First-principles data

1. ordered Ga₀.₅Al₀.₅Sb (P4̄m2), +2.4% isotropic strain within the (001) plane: HSE06@PBE calculated band gap 0.72 eV
2. FeTi₂VO₇ (iron titanium vanadium oxide) (P1̄), double counting: following, kelvin: 1200: PBEsol+DMFT at 1200 K magnetic ions' share of the states at the poorer edge of the gap by DMFT, taken as 0 if there is no gap or a wide band sets it 73 %
3. LiCuTa2S4 (Pnnm): r2SCAN+rVV10 calculated least direct gap 1.21 eV
4. ordered AlP₀.₃₇₅As₀.₆₂₅ (Pm), -3.6% [001] uniaxial strain: DFT (PBEsol) (remark: doubtful) static permittivity 11.1
5. MnO (manganese oxide) (I4̄3d): r2SCAN+U density 4.66 g/cm³ [observed: MnO (Fm-3m): density 5.37 g/cm³ (296 K)]
6. Mg2Si (Fm-3m), -3% uniaxial strain along [001]: PW91 calculated band gap 0.00 eV [observed: unstrained Mg2Si (Fm-3m): band gap 0.77 eV (extrapolated to 0 K)]
7. RuNiGe₄ (ruthenium nickel germanide) (R3̄m): r2SCAN meta-GGA volume 16.0 Å³ per atom
8. AlB2-type ZrB₂ (P6/mmm), external pressure of 10 GPa: DFT-LDA (remark: without LO-TO splitting) top optical phonon 839 cm⁻¹